Simulation summary

ErVO4 (I41/amd) by revTPSS -> aggregate shear modulus 52.6 GPa, isotropic Young's modulus 140 GPa, aggregate Poisson's ratio 0.332, elastic modulus C$_{11}$ 251 GPa, elastic modulus C$_{12}$ 50.2 GPa, elastic modulus C$_{13}$ 86.3 GPa [experimental value: C11 256.6 GPa (Brillouin scattering), C12 53 GPa (Brillouin scattering), C13 79 GPa (Brillouin scattering)]